Calculated properties

Cs2KScI6 (Fm-3m, No. 225); r2SCAN+rVV10; average volume per atom: 46 Å3/atom
Zn2Hf3Ta2O13 (P1, No. 1); HSE06 hybrid DFT; average volume per atom: 11 Å3/atom
Al5Si5C6N4 (P3m1, No. 156); r2SCAN meta-GGA; average volume per atom: 11 Å3/atom
β-CuCl; GFN1-xTB (tight binding); average volume per atom: 21 Å3/atom [lab value: volume 21.25 Å³/atom (diffraction)]
V5P3N (P63/mcm); r2SCAN meta-GGA; average volume per atom: 11 Å3/atom
Fe2Co2BeB4 (Immm, No. 71); r2SCAN meta-GGA; average volume per atom: 8 Å3/atom
Hg3SSe2 (I-4m2, No. 119); DFT (PBEsol); average volume per atom: 28 Å3/atom
FeCo2Pd (P4mm, No. 99); PET-OMat-S (machine-learned potential); average volume per atom: 12 Å3/atom
LaIn3 (Pm-3m); DFT (PBEsol); average volume per atom: 26 Å3/atom
L10 NiFe (P4/mmm), started as P4/mmm; DFT (PBE); average volume per atom: 11 Å3/atom [lab value: volume 11.49 Å³/atom (diffraction)]
AgScF6 (P2_1/c, No. 14); r2SCAN+rVV10; average volume per atom: 14 Å3/atom
LiGeBr3 (P63); r2SCAN+rVV10; average volume per atom: 27 Å3/atom
MgZn3S4 (P-43m, No. 215); r2SCAN meta-GGA; average volume per atom: 20 Å3/atom
Hf2CO (P-3m1, No. 164); DFT (PBE); average volume per atom: 12 Å3/atom
ZnSc2Ga2O7 (R3m, No. 160); r2SCAN meta-GGA; average volume per atom: 11 Å3/atom
GaAs, biaxial ε_∥ = -4.5%, (111) plane; GFN1-xTB (tight binding); average volume per atom: 23 Å3/atom [lab value: unstrained GaAs (F-43m): volume 22.59 Å³/atom (diffraction)]
Cs5CoCl5F3 (P4mm, No. 99); r2SCAN meta-GGA; average volume per atom: 28 Å3/atom
Bi4Au2O9 (P-421c); r2SCAN+rVV10; average volume per atom: 15 Å3/atom [lab value: Bi4Au2O9 (Pbca): volume 15.05 Å³/atom (diffraction)]
KCo2F6 (P312, No. 149); r2SCAN+U; average volume per atom: 15 Å3/atom
Ca3SbF4 (P4/mmm, No. 123); r2SCAN+rVV10; average volume per atom: 17 Å3/atom
MgBeSe2 (I-42d, No. 122); r2SCAN meta-GGA; average volume per atom: 21 Å3/atom
VTiGe2 (Immm); PET-OMat-S (machine-learned potential); average volume per atom: 15 Å3/atom
Au (Fm-3m), at 3 GPa; r2SCAN meta-GGA; average volume per atom: 17 Å3/atom [lab value: Au (Fm-3m) at ambient pressure: volume 16.96 Å³/atom (diffraction)]
LiZnP (F-43m, No. 216); PET-OMAD-S (machine-learned potential); average volume per atom: 15 Å3/atom [lab value: volume 16.08 Å³/atom (diffraction)]